Computed values

Within GGA-PBEsol, wurtzite InN (P63mc) (-0.5% uniaxial strain along [0001]) is found to have a C44 of 48.07 GPa, a total energy per atom referenced to zero strain of 0.216 meV per atom, an applied uniaxial stress (σ > 0 for tension) of -0.858 GPa, a Poisson's ratio (Hill) of 0.326, a longitudinal sound velocity vl (polycrystalline) of 5.477 km/s and a polycrystalline transverse sound velocity of 2.786 km/s. As measured, InN (P63mc) has a C44 of 55 GPa (film, grazing-incidence inelastic x-ray scattering). HfSnO₄ (hafnium tin oxide) (Pnc2, No. 30) was studied in r²SCAN, where its Eb (hydrogenic donor) equals 33.73 meV, its donor Bohr radius equals 13.5 Å and its total (electronic + ionic) dielectric constant ε0 for screening of a point charge equals 15.6. Within r²SCAN, La₆Al₂As₇ (lanthanum aluminum arsenide) (R-3, No. 148) is found to have a calculated density of 5.63 g/cc, an energy relative to competing phases of 38 meV per atom, a cohesive energy (E_coh) of 4.91 eV per atom and a total density of states (TDOS) at EF of 0.21 per eV per atom. Cs₂PdPt₂Se₄ (cesium palladium platinum selenide) (Fmmm, No. 69) was studied in HSE, where its calculated bandgap energy equals 1.6 eV. Pd3Pb2Te2 (Pmmn) was studied in r2SCAN+rVV10, where its magnetic moment per atom equals 0.0 μB/atom. Within r2SCAN+rVV10, NaBaAu₂Sb₂ (sodium barium gold antimonide) (P-3m1, No. 164) is found to have a calculated bandgap energy of 0.0 eV. cubic boron phosphide (-1.5% biaxial strain in the (001) plane) was studied in r²SCAN, where its calculated bandgap energy equals 1.2 eV. When unstrained BP (F-43m) is measured, the band gap is 2.1 eV. Within GGA-PBEsol, Mo₂AsP (P-6m2, No. 187) is found to have an orientationally averaged ρλ figure of merit of 11.16 10⁻¹⁶ Ω m², a (ρλ)_ab of 12.77 10⁻¹⁶ Ω m², a ρλ along the c-axis of 8.922 10⁻¹⁶ Ω m², a Poisson's ratio (Hill) of 0.254, a longitudinal sound velocity vl (polycrystalline) of 6.874 km/s and a polycrystalline transverse sound velocity of 3.945 km/s. calcium fluoride (Fm-3m, No. 225) was studied in RPBE, where its electron effective mass equals 0.55 m_e. Within GGA-PBE, the (001) facet of CeCoSi (cerium cobalt silicide) (P4/nmm, No. 129) is found to have a specific surface energy of 0.6 J m-2. Within r²SCAN, AgZnVO4 (I-4) is found to have an E_f of -1.8 eV per atom. Li₃Fe₂GaO₆ (lithium iron gallium oxide) (P-3m1, No. 164) was studied in r2SCAN+U, where its volume per atom equals 9 A^3/atom. CsRu4P2 (Cmmm) was studied in GGA-PBE, where its volume per atom equals 20 A^3/atom. Within r2SCAN+rVV10, BaLa2Se4 (I-42d) is found to have an ε(0) of 20. MgTa2(BO3)4 (P-1) was studied in HSE, where its calculated energy gap including spin-orbit interaction equals 5.66 eV. the Ni-Ru-Al compound NiRuAl₂ (P4/mmm, No. 123) was studied in LDA, where its volume per atom equals 12 A^3/atom.